Simulation summary

copper bismuth zirconium sulfide CuBiZrS4 (Imma), at 1 GPa by SevenNet-0 (machine-learned potential) (remark: without LO-TO splitting) → highest zone-center phonon frequency 323 cm⁻¹
intermetallic Ru4PtAl5 (P4/mmm) by DFT-HSE06 → density of states within about 0.2 eV of the Fermi level 0.410 states/eV per atom, shear modulus (Hill average) 108.7 GPa, Young's modulus (Hill average) 280.0 GPa, elastic constant C11 333.0 GPa, elastic constant C12 185.1 GPa, elastic constant C13 139.7 GPa
calcium nickel nitride Ca6NiN5 (P63/mcm) by DFT-r2SCAN → bulk modulus 85 GPa
tin indium oxide Sn3InO (Pm-3m), +1% biaxial strain in the (001) plane by DFT-HSE06 → lowest optical phonon at the zone centre (negative if imaginary) -223.8 cm⁻¹
Ag2InAlSe4 (I-4) by r2SCAN's bands fitted to HSE06's (with spin-orbit coupling) → band gap of the bands used, in HSE06 with spin-orbit coupling 1.54 eV
NiMnTeO6 (P42nm) by r2SCAN+U → highest phonon frequency 761 cm-1, mean phonon frequency 411 cm-1, Debye temperature of the mean phonon frequency 788 K, widest phonon gap 66 cm-1, zero point energy 76.4 meV/atom, isochoric specific heat at 298 K 0.476 J/(g K)
tantalum cobalt nickel boride TaCoNiB2 (I-4m2), spin-orbit: if heavy by Eliashberg theory (on r2SCAN's linear response, with PBEsol's spin-orbit correction) → superconducting temperature by isotropic Eliashberg theory in r2SCAN, with any correction for spin-orbit coupling 0.0 K, superconducting temperature by anisotropic Eliashberg theory in r2SCAN, with any correction for spin-orbit coupling 0.0 K, electron-phonon coupling λ 0.30, logarithmic mean energy of the phonons that couple 27.1 meV, Sommerfeld coefficient γ in r2SCAN, with any correction for spin-orbit coupling 5.86 mJ/(mol K²), product of λ and the phonons' mean square energy in r2SCAN, with any correction for spin-orbit coupling 492 meV²
chalcopyrite silver indium diselenide (I-42d), +0.5% biaxial strain in the (110) plane by DFT-r2SCAN → volume 28 Å³ per atom [lab value: unstrained AgInSe2 (I-42d): volume = 27.27 Å³/atom (diffraction)]
Mg2SbI (I-42d) by r2SCAN+rVV10 → formation energy -0.6 eV per atom
vanadyl molybdate (VMoO5) (P4/n) by B3LYP → formation energy -2.4 eV per atom
BZO (BaZrO3) (I4/mcm) by rigid-ion Morse (force field) (remark: doubtful) → volume 15 Å³ per atom [lab value: BaZrO3 (Pm-3m): volume = 14.73 Å³/atom (diffraction)]
Pb4H6Cl10Si4 (P-1), -1.2% uniaxial strain along [100] by GLLB-SC → calculated smallest direct gap 3.411 eV
magnesium aluminum selenide MgAl2Se4 (R-3m), sheet, 2 layers by DFT (LDA) → surface ionization energy 5.1 eV
Ti (10-10) (P63/mmc) with a ZrSiO4 (110) (I41/amd) overlayer by r2SCAN+rVV10 (remark: an idealized interface; this method failed its lab check) → inverse interface capacitance with relaxed ions -1.0 m²/F, added equivalent oxide thickness with relaxed ions -0.3 Å
RuBi4Br2 (C2/m) by r2SCAN+rVV10 → formation energy -0.3 eV per atom
Ba2Ag7In (P-4m2) by DFT-r2SCAN → states at the Fermi level per eV per atom of its element (Ba 5d) 0.52, states at the Fermi level per eV per atom of its element (Ag 4d) 0.034, states at the Fermi level per eV per atom of its element (In 5s) 0.053, states at the Fermi level per eV per atom of its element (In 5p) 0.77
CaPd6Au6 (Immm) by DFT-r2SCAN → permittivity at 633 nm (ε1) -5.4, permittivity at 633 nm (ε2) 15
Pb2CdS2Se (I4/mmm) by PET-MAD-S 1.6 (machine-learned potential) → elastic constant C44 9.46 GPa, Poisson's ratio (Hill average) 0.329, longitudinal speed of sound in a polycrystal 3.380 km/s, transverse speed of sound in a polycrystal 1.708 km/s, elastic Debye temperature 193.7 K
Ga2TeSe2 (I41md) by r2SCAN+rVV10 → lattice thermal conductivity in its best direction at 300 K by the Boltzmann equation in r2SCAN 3.14 W/(m K)
MgGeN2 (010) (Pna21)/ZnS (110) (F-43m) stack, fit 2 by r2SCAN+rVV10 with HSE06 band edges → valence offset (film less substrate) -1.02 eV, conduction offset (film less substrate) -0.262 eV
lithium silver sulfide Li5AgS4 (C2/m) by DFT-PBEsol → median energy of the optical transitions 1.744 eV
strontium lanthanum silver sulfide SrLaAgS3 (Pnma) by r2SCAN+rVV10 → mean Bader charge (Ag) 0.22 e, mean Bader charge (Sr) 1.56 e, mean Bader charge (La) 1.88 e, mean Bader charge (S) -1.22 e
CaNiNb2N4 (Cmcm) by DFT-r2SCAN → nearest neighbours (Ni–N) 1.91 Å, nearest neighbours (Nb–N) 2.06 Å, nearest neighbours (Ca–N) 2.34 Å
SnPbGeSi (I212121) by vdW-DF-C09 (remark: doubtful: it includes the strain energy of another functional's geometry) → formation energy 0.2 eV per atom